Crystal & Symmetry & System & Functional & Remark & Result & lab value \\
\hline
Y2NiPt4Si3 & P-4m2 & - & DFT-r2SCAN & - & unscreened Drude plasma frequency ħω_p 3.98 eV; minimum principal-axis bare plasma energy ħω_p,min 2.21 eV; first (lowest) plasmon energy 17.26 eV; localised surface plasmon Q factor (−ε$_{1}$/ε$_{2}$) for 633 nm light 0.15; absorptance averaged over the solar spectrum in the opaque limit 43 %; luminous transmittance of a 10 nm thick film 33 % & - \\
KSb & #19 & - & r2SCAN+rVV10 & - & energy above the convex hull 0.0 meV/atom; E$_{coh}$ per atom 2.42 eV per atom; mass per unit volume 3.51 g/cm^3; spin-orbit-corrected formation energy per atom -0.565 eV per atom & KSb (P21/c): density 3.52 g/cm³ (X-ray), formation enthalpy -82.42 kJ/mol (298.15 K, National Bureau of Standards selected value) \\
Pd$_{3}$As$_{2}$ & #72 & - & DFT-HSE06 & - & theoretical E$_{gap}$ 0.00 eV & - \\
AuNp2I8 & P-1 & - & r2SCAN+rVV10 & - & μ$_{0M}$ 0.18 T; spin polarisation P(E$_{F}$) 100 % & - \\
Ru$_{2}$Ge$_{3}$ & #116 & +3% biaxial strain in (001), no Poisson relaxation & DFT-HSE06 & - & theoretical minimum direct band gap 0.667 eV; strain energy per atom 36.67 meV/atom; ⟨σ$_{∥}$⟩ (tension positive) 12.15 GPa & unstrained Ru2Ge3 (tetragonal (high-temperature), P-4c2): band gap 0.34 eV (high-temperature phase, from resistivity, resistivity vs temperature) \\
Nb3W2Mo3 & Immm & - & DFT-r2SCAN & - & reflectance at a wavelength of 450 nm 61 %; reflectance at a wavelength of 550 nm 58 %; reflectance at a wavelength of 633 nm 60 %; reflectance at a wavelength of 650 nm 61 % & - \\
Hf3ZrC4 & P4/mmm & (110) surface, 6.9 Å film & DFT-HSE06 & doubtful: it includes the strain energy of another functional's geometry & E$_{surf}$ 1.85 J m⁻² & - \\
Li$_{2}$InSbBr$_{6}$ & #148 & - & r2SCAN+rVV10 & - & electric field gradient V$_{zz}$ at Li 0.00 ×10²¹ V/m²; electric field gradient V$_{zz}$ at In -3.34 ×10²¹ V/m²; asymmetry parameter η of the In EFG tensor 0.00; In quadrupolar coupling magnitude 62.3 MHz; highest zero-field quadrupole resonance frequency of the In nuclei 10.4 MHz; electric field gradient V$_{zz}$ at Sb 1.32 ×10²¹ V/m² & - \\
PrSi & #62 & - & DFT-r2SCAN & - & a-axis resistivity at 300 K 70 μΩ·cm; electrical resistivity along the b axis at 300 K 28 μΩ·cm; ρ (I ∥ c) at 300 K 77 μΩ·cm & resistivity 102 μΩ cm (293 K) \\
BaPd$_{3}$Pt$_{2}$ & #191 & - & DFT-r2SCAN & - & Pd quadrupolar coupling magnitude 51.7 MHz & - \\
LaIr3B2 & P6/mmm & - & DFT-r2SCAN & - & N_5d(E$_{F}$) of La in states/(eV·La atom) 0.16; N_4f(E$_{F}$) of La in states/(eV·La atom) 0.055; N_5d(E$_{F}$) of Ir in states/(eV·Ir atom) 0.38; N_2p(E$_{F}$) of B in states/(eV·B atom) 0.14 & - \\
KLi$_{2}$ScI$_{6}$ & #146 & - & r2SCAN+rVV10 & - & mean K Bader volume 21.6 Å^3; mean Li Bader volume 4.4 Å^3; mean Sc Bader volume 11.5 Å^3; mean I Bader volume 51.3 Å^3 & - \\